DFT results

According to Hartree-Fock, VMgLiO4 (space group Cmcm) has a theoretical band gap of 13.97 eV. In the lab, VMgLiO4 (Cmcm) shows a band gap of 3.43 eV (powder, UV-Vis diffuse reflectance).
According to PET-OMAD-S (machine-learned potential), Li2BaSe2 (space group I4/mmm) has a shear modulus (Hill average) of 23.24 GPa, a Young's modulus (Hill average) of 58.00 GPa, an elastic constant C11 of 80.86 GPa, an elastic constant C12 of 12.29 GPa, an elastic constant C13 of 22.33 GPa and an elastic constant C33 of 69.37 GPa.
According to GFN1-xTB (tight binding), Al4PAs2Sb (space group I-42m) (under uniaxial strain of +2% in the [100] direction) has a lowest optical phonon at the zone centre (negative if imaginary) of 45.40 cm⁻¹.
According to r²SCAN, Hf4TiN6 (space group Cmcm) has a formation energy of -1.79 eV per atom.
According to r²SCAN, BeMg7Se8 (space group P3m1) has a density of 3.375 g/cm³, a mean distance to the nearest neighbour of 2.465 Å, a lattice constant a of 8.294 Å, a lattice constant c of 6.696 Å, a mean distance from Mg to its 4 nearest neighbours of 2.566 Å and a mean distance from Be to its 4 nearest neighbours of 2.305 Å.
At the r2SCAN shifted to the HSE06 gap level, RbPO2F2 (space group Pnma) shows a refractive index at 589 nm (along a) of 1.44, a refractive index at 589 nm (along b) of 1.49 and a refractive index at 589 nm (along c) of 1.45.
According to r²SCAN, CrO5P (space group P4/n) has a largest atomic moment of 0.79 μB, a magnetisation of 0.14 T and a lead of parallel spins over the best other order of 1 meV per magnetic atom.
At the r²SCAN level, AlAuLu (space group P-62m) shows a nearest neighbours (Au–Al) of 2.66 Å and a nearest neighbours (Lu–Au) of 2.95 Å.